First-principles data

YF3 [Pm-3m]
functional: r2SCAN meta-GGA
volume: 20.6 A^3/atom
measured: YF3 (Pnma): volume = 11.96 Å³/atom (diffraction)

MgIn2HfO6 [R-3], uniaxial strain ε = -0.5% along [1-100]
functional: r2SCAN meta-GGA
volume: 12.3 A^3/atom

CsNa4Ba [F-43m]
functional: r2SCAN meta-GGA
volume: 52.3 A^3/atom

Ge3AsO8 [Immm]
functional: r2SCAN meta-GGA
volume: 9.8 A^3/atom

Rb2HTeI [R3m]
functional: r2SCAN+rVV10
volume: 39.9 A^3/atom

CoAuCu2In8 [I4/mmm]
functional: HSE06 hybrid DFT
volume: 21.3 A^3/atom

UNi2Si3 [I4/mmm]
functional: r2SCAN meta-GGA
volume: 15.1 A^3/atom

Mn3As [Cmcm]
functional: r2SCAN meta-GGA
volume: 14.2 A^3/atom

W2MoVO8 [Cmm2]
functional: r2SCAN meta-GGA
volume: 10.7 A^3/atom

Au2Sb [P-3m1]
functional: r2SCAN+rVV10
volume: 21.7 A^3/atom

Mg3BeSi2O8 [R3]
functional: r2SCAN meta-GGA
volume: 11.3 A^3/atom

aluminum nitride (AlN) [P42/mnm]
functional: SCAN
volume: 10.8 A^3/atom
measured: AlN (P63mc): volume = 10.43 Å³/atom (diffraction)

Mo4IrRhAl6 [P-3m1]
functional: PET-OMAD-S (machine-learned potential)
volume: 14.3 A^3/atom

cadmium(II) oxide (CdO) [I4/m]
functional: HSE06 hybrid DFT
volume: 19.3 A^3/atom
measured: CdO (Fm-3m): volume = 12.95 Å³/atom (diffraction)

LaIn2PuTe4 [P2/m]
functional: r2SCAN+rVV10
volume: 35.5 A^3/atom

AgBS2 [C2/c]
functional: DFT (PBEsol)
volume: 19.2 A^3/atom